Experimental results

ZrSiTe (P4/nmm, Z = 2, 295 K, diffraction) | experimental | unit-cell volume 130 Å³, or 21.66 Å³ per atom
NbGa3 (I4/mmm, 8 atoms per cell, 293 K, X-ray diffraction) | experimental | unit-cell volume 125.2 Å³, or 15.65 Å³ per atom
Cs3Cr2I9 (P63/mmc, Z = 2, single crystal, 296 K, single-crystal X-ray diffraction) | experimental | unit-cell volume 1131 Å³, or 40.40 Å³ per atom
K2SbCl3F2 (P212121, 32 atoms per cell, 296 K, diffraction) | experimental | unit-cell volume 798.6 Å³, or 24.95 Å³ per atom
TiS2 (octahedral, P-3m1, Z = 1) | experimental | unit-cell volume 57.13 Å³, or 19.04 Å³ per atom
LuAu2 (MoSi2 type, I4/mmm, Z = 2) | experimental | unit-cell volume 116.5 Å³, or 19.42 Å³ per atom
C13H12N2O2 (P-1, Z = 2, 298 K, diffraction) | experimental | unit-cell volume 583.3 Å³, or 10.06 Å³ per atom
Ti5Si3 (Mn5Si3 type, P63/mcm, Z = 2) | experimental | unit-cell volume 249.1 Å³, or 15.57 Å³ per atom
Cu3SbSe4 (I-42m, 16 atoms per cell, polycrystal, 97.8% dense, powder XRD) | experimental | unit-cell volume 358.8 Å³, or 22.43 Å³ per atom
CdI2 (P3m1, 39 atoms per cell, diffraction) | experimental | unit-cell volume 1383 Å³, or 35.45 Å³ per atom
BaCo2Si2O7 (C2/c, 96 atoms per cell, diffraction) | experimental | unit-cell volume 1269 Å³, or 13.22 Å³ per atom
AlBMo (Cmcm, Z = 4, diffraction) | experimental | unit-cell volume 139.3 Å³, or 11.61 Å³ per atom
ZrPd2Al (Fm-3m, 16 atoms per cell, polycrystal, powder X-ray diffraction) | experimental | unit-cell volume 261.4 Å³, or 16.34 Å³ per atom
ScAl3C3 (P63/mmc, 14 atoms per cell) | experimental | unit-cell volume 163.5 Å³, or 11.68 Å³ per atom
HoNiBi (F-43m, 12 atoms per cell, polycrystal, powder X-ray diffraction) | experimental | unit-cell volume 261 Å³, or 21.75 Å³ per atom
NbSe2 (2H, P63/mmc, Z = 2) | experimental | unit-cell volume 129.4 Å³, or 21.57 Å³ per atom
B13C2 (rhombohedral, R-3m, hexagonal axes, 45 atoms per cell, 300 K, X-ray diffraction) | experimental | unit-cell volume 334.3 Å³, or 7.43 Å³ per atom
PuGe2 (ThSi2 type, I41/amd, Z = 4, Ge-rich) | experimental | unit-cell volume 232.4 Å³, or 19.36 Å³ per atom
TmPO4 (zircon, I41/amd, 24 atoms per cell) | experimental | unit-cell volume 281.1 Å³, or 11.71 Å³ per atom
RbPbI3 (orthorhombic NH4CdCl3 type (delta), Pnma, Z = 4, 300 K, Pnma setting, neutron powder diffraction) | experimental | unit-cell volume 849 Å³, or 42.45 Å³ per atom
K3Mo2HCO13 (Pca21, Z = 4, 93 K, diffraction) | experimental | unit-cell volume 1089 Å³, or 13.61 Å³ per atom
Be13U (cF112, Fm-3c, 112 atoms per cell) | experimental | unit-cell volume 1077 Å³, or 9.62 Å³ per atom
MnTe (P63/mmc, Z = 2, 300 K, diffraction) | experimental | unit-cell volume 102.8 Å³, or 25.70 Å³ per atom
Sr2Cu3Cl2O4 (I4/mmm, 22 atoms per cell, diffraction) | experimental | unit-cell volume 375.6 Å³, or 17.07 Å³ per atom